## CuAu-type IrNb
vdW-DF-cx results
volume per atom: 16 A^3/atom
experiment: volume 15.65 Å³/atom (diffraction)

## NiTe₂ in C2/c, monoclinic
r2SCAN+rVV10 results
frequency of the lowest-lying optical mode: 63 cm⁻¹
frequency of the highest optical mode at the Γ point (LO–TO splitting included): 268 cm⁻¹

## lime (CaO), at 16 GPa
DFT-LDA results
conduction-band effective mass: 0.49 m0
experiment: CaO (phase not stated) at ambient pressure: electron mass 0.68 m_e (700 to 800 K, polaron, Hall mobility)

## AgCs₂F in R3̄m, rhombohedral
r²SCAN results
crystal density: 4.37 g/cm³
formation energy ΔEcp relative to the most competing phases: 136 meV atom⁻¹
cohesive energy (E_coh): 2.57 eV atom⁻¹

## O3-type CrKO₂
r2SCAN+U+rVV10 results
crystal density: 4.31 g/cm³
formation energy ΔEcp relative to the most competing phases: -87 meV atom⁻¹

## KPtO2 in P2/m
r²SCAN results
net magnetic moment μ: 0.0 μB/atom

## rhombohedral LaAlO3 in R-3c
r²SCAN results
high-frequency dielectric constant: 4.40
lowest zone-centre optical mode frequency: 33 cm⁻¹
frequency of the highest optical mode at the Γ point (LO–TO splitting included): 767 cm⁻¹
experiment: electronic permittivity 4.51 (perovskite, single crystal, FTIR reflectivity with factorized TO-LO fit)

## CrF₆MgNa in C2, monoclinic
r2SCAN+U results
volume per atom: 12 A^3/atom

## B₂O₃ in R3̄c, rhombohedral
r2SCAN+rVV10 results
volume per atom: 10 A^3/atom
experiment: B2O3 (P3121): volume 9.05 Å³/atom (diffraction)

## Sc3P in Pnma
PBEsol, at 300 K with vibrations results
PBEsol volume at 300 K including vibrational effects: 20.03 A^3/atom

## CuF₄Na₂ in P2₁/c, monoclinic
r2SCAN+rVV10 results
E_form: -2.5 eV atom⁻¹

## LiLaSiO4 in Pbcn
HSE results
E_form: -3.1 eV atom⁻¹

## ordered Mg₀.₅Hg₁.₅F₃ in R32, rhombohedral
HSE results
calculated Eg (direct): 4.32 eV
calculated band-gap energy (incl. SOC): 4.01 eV

## PRuSe in P2₁/c, monoclinic
r²SCAN results
net magnetic moment μ: 0.0 μB/atom

## SbTeTh in P4/nmm, tetragonal
vdW-DF-cx results
crystal density: 9.13 g/cm³
formation energy ΔEcp relative to the most competing phases: -62 meV atom⁻¹
density of states at the Fermi energy: 0.48 per eV per atom

## B₄Li₂O₇ in I4₁cd, tetragonal
PBEsol, quasi-harmonic to first order results
direction-averaged linear CTE at 300 K from PBEsol: -1.4 10⁻⁶/K
DFT-PBEsol average linear TEC in the range 300–1000 K: 0.3 10⁻⁶/K
GGA-PBEsol mean Grüneisen coefficient at 300 K: -0.060
thermal pressure coefficient αK_T at 300 K (PBEsol): -0.14 MPa/K
experiment: linear thermal expansion coefficient 11.1 10⁻⁶/K (single crystal, along a)